Ru$_2$RaSb$_2$ (I4/mmm, No. 139)
functional: PBEsol with the coupling to phonons
electronic specific heat coefficient γ: 4.64 mJ/(mol K²)

chalcopyrite SnMgAs$_2$(110) surface (I-42d, No. 122), 6.5 Å slab
functional: PBEsol+D3(BJ)
computed direct gap E$_g$,dir: 0.570 eV

SnAgPdSb (P3m1, No. 156)
functional: GGA-PBEsol
lowest zone-center optical phonon frequency (negative if imaginary): 80.69 cm-1
phonon contribution to the basal-plane electrical resistivity at 300 K: 12.17 uOhm cm
phonon-limited resistivity along the c axis at 300 K: 21.41 uOhm cm
electron-phonon coupling strength λ: 0.483
electron mean free path λ (300 K): 8.853 nm

YCsTe$_2$ (R-3m, No. 166)
functional: HSE
computed band gap: 1.93 eV

Bi$_2$CoZr$_3$Sc$_3$ (P-62m, No. 189)
functional: DFT-LDA
volume per atom: 21.0 Å³ per atom

calcium disilicide, film with its surfaces parallel to the (11-20) planes, ≈8 Å thick, Ca → Mg substitution at the outermost Ca sites
functional: r²SCAN
electron work function: 4.69 eV

NaCl-type lanthanum monotelluride
functional: DFT-LDA
B$_0$: 67 GPa
observed: bulk modulus 60.6 GPa

nickel ditelluride (C2/c, No. 15)
functional: r2SCAN+rVV10
ρ$_{calc}$: 6.08 g/cm3
energy relative to the most stable decomposition products: 220 meV/atom
cohesive energy per atom: 3.33 eV per atom
observed: NiTe2 (melonite, P-3m1): density 7.73 g/cm³ (natural mineral, composition may vary towards NiTe)